Calculated properties

According to r2SCAN+rVV10 with HSE06 band edges, a lanthanum-site vacancy in La3CuSiSe7 (P6_3, hexagonal) (remark: further charges may be stable) has a zero phonon line (electron capture at charge -2) of 1.09 eV, a relaxation energy (electron capture at charge -2) of 0.28 eV, a mean phonon energy (electron capture at charge -2) of 16 meV, a lower bound on the Huang Rhys factor (electron capture at charge -2) of 17.5, a classical barrier to nonradiative capture (electron capture at charge -2) of 0.59 eV and an emission peak if radiative (electron capture at charge -2) of 0.81 eV.
According to hybrid DFT (HSE06), HgAu2Se2 (C2/m, monoclinic) has a calculated band gap of 2.1 eV.
At the PBEsol on HSE06 bands level, free carriers (electrons) in hexagonal ZnS shows a highest phonon energy of 43 meV.
At the hybrid DFT (HSE06) level, aluminate sodalite Sr4Al6O12Se shows a calculated band gap of 4.1 eV.
According to r2SCAN+SOC, Ta2Au2In (I4/mmm) has a density of states within about 0.2 eV of the Fermi level of 0.850 states/eV per atom.
At the DFT (r2SCAN) level, Na3Mn2SbS6 (C2/m, monoclinic) shows a sizes of spin moments (with spin-orbit coupling, Mn) of 4.35 μB.
According to r2SCAN+rVV10, ZrAlSe (P4/nmm, tetragonal) has a density of states within about 0.2 eV of the Fermi level of 0.451 states/eV per atom.
According to RPA+ on r2SCAN's orbitals, boron hopping between interstitial positions in wurtzite BeO (triply positive) (remark: r2SCAN's barrier changed by +0.32 eV from the smaller supercell to the larger, so it may not be converged in the cell's size; this method missed its lab check) has a migration barrier (in all three dimensions) of 1.98 eV.
According to DFT (r2SCAN), ErZn2 (Imma, orthorhombic) has a shear modulus of 49.0 GPa, a Young's modulus of 121 GPa, a Poisson ratio of 0.24, a density of 8.66 g/cm³, a hydrostatic bulk modulus of 77.4 GPa and a universal anisotropy index of 0.17.
According to DFT (r2SCAN), Pd at infinite dilution in CaCo2Ge2 (I4/mmm, tetragonal) (remark: it replaces Co) has a heat of solution at saturation of 0.22 eV and a change of volume of 6.9 Å³ per solute atom.
At the r2SCAN+D3(BJ) level, sulfur substituting for selenium (site 4 of 5) in In2Se5 (P1, triclinic) (1 in 20) shows a substitution energy of -0.1 eV.
According to DFT (r2SCAN), Ba2RhPt3Ga4 (P-4m2) has a permittivity at 633 nm (ε1) of -7.4 and a permittivity at 633 nm (ε2) of 15.
At the r2SCAN+U level, CuCd2(PO4)2 (P-1, triclinic) shows a field gradient Vzz (Cu) of -10.4 ×10²¹ V/m², a field gradient's asymmetry (Cu) of 0.09, a quadrupole coupling size (Cu) of 55.1 MHz, a highest NQR line (Cu) of 27.6 MHz, a field gradient Vzz (Cd) of 6.51 ×10²¹ V/m² and a field gradient's asymmetry (Cd) of 0.85.
At the r2SCAN with HSE06 band edges level, an erbium antisite on the germanium site in Er2Ge2O7 (P4_12_12, tetragonal) (in the growth that favours it most) (remark: further charges may be stable) shows a formation energy with Fermi level at valence band top (charge 0) of 2.60 eV and a formation energy with Fermi level at valence band top (charge -1) of 4.76 eV.
At the DFT (r2SCAN) level, W5V3 (Cmmm, orthorhombic) shows a density of 14.96 g/cm³, a mean distance to the nearest neighbour of 2.672 Å, a lattice constant a of 6.200 Å, a lattice constant b of 8.778 Å, a lattice constant c of 4.374 Å and a mean distance from the W site to its first shell of neighbours of 2.781 Å.
At the r2SCAN+rVV10 level, ScMo2O6 (P2_1/c, monoclinic) shows an energy above competing phases of 21 meV/atom and a states at Fermi level of 0.32 per eV per atom.
At the DFT (r2SCAN) level, Y2Ni4RuGa3 (P-4m2, tetragonal) shows a states at the Fermi level per eV per atom of its element (Y 4d) of 0.53, a states at the Fermi level per eV per atom of its element (Ni 3d) of 0.55, a states at the Fermi level per eV per atom of its element (Ru 4d) of 1.16, a states at the Fermi level per eV per atom of its element (Ga 4s) of 0.033 and a states at the Fermi level per eV per atom of its element (Ga 4p) of 0.35.
According to DD-RSH-CAM, Li2HfN2 (P-3m1) has a calculated band gap of 3.2 eV.
At the hybrid DFT (HSE06) level, KLi2YP2 (P-3m1, trigonal) shows a least vertical distance from the electrons' band to the next, near its edge, in HSE06, up to 5 eV of 1.27 eV and a limited density-of-states mass of the electrons in HSE06 of 3.62 mₑ.
At the r2SCAN with HSE06 band edges level, Cu on Ga's site in Cu2GaAlO4 (P-3m1) (in the growth that favours it most) shows a formation energy with Fermi level at valence band top (charge -1) of 1.77 eV and a formation energy with Fermi level at valence band top (charge -2) of 4.66 eV.
According to r2SCAN+rVV10, the BaMg2Sb2(0001)/Cs2O(0001) interface has a work of separation of 0.260 J/m², a shortest distance across of 3.78 Å and an interface dipole of 1.41 eV.
According to DFT (r2SCAN), CuGa2Te4 (P-42m, tetragonal) has a formation energy of -0.3 eV per atom.
At the r2SCAN with HSE06 band edges level, Mg on Al's site in ScAl3N4 (Cm) (site 2a at 0.24 0 0.9) shows a unpaired electrons (charge 0) of 1 and a unpaired electrons (charge -1) of 0.00.
Experimentally, RbTaN2 (Pbca) has a band gap of 2.5 eV (powder, diffuse reflectance). According to PBE0@PBE, RbTaN2 (R-3m, rhombohedral) has a calculated smallest direct gap of 3.535 eV.
At the DFT (r2SCAN) level, LaRh2Al5 (Immm, orthorhombic) shows a colour CIELAB (L*) of 78, a colour CIELAB (a*) of -1, a colour CIELAB (b*) of 5 and a colour CIELAB (C*) of 5.
According to DFT (r2SCAN), In3Al2Bi2 (C2/m, monoclinic) (on the lattice of In3Ga2Bi2) (remark: doubtful: it relaxed to a cell whose proportions differ from the given one's by over 8%) has a calculated band gap of 0.0 eV.
According to DFT (r2SCAN), Pb2RuF8 (C2/m, monoclinic) has a Curie Weiss temperature of -3.1 K.
At the r2SCAN+rVV10 level, Pb2MgZnS4 (Pmmm) shows a density of states within about 0.2 eV of the Fermi level of 0.114 states/eV per atom.
According to DFT-PBEsol, Cd2Hg3SSeTe3 (Cm) has a bulk modulus of 45 GPa.
According to DFT-PBEsol, the V2Ru (001) surface (Cmcm, orthorhombic) (6.3 Å film) has a surface energy of 3.1 J/m².
At the DFT (r2SCAN) level, Rb2SrPbF6 (Fm-3m, cubic) shows a r2SCAN gap without the coupling of 5.05 eV.
At the DFT (r2SCAN) level, YIr2Zn3 (P6/mmm, hexagonal) shows a volume of 17 Å³ per atom.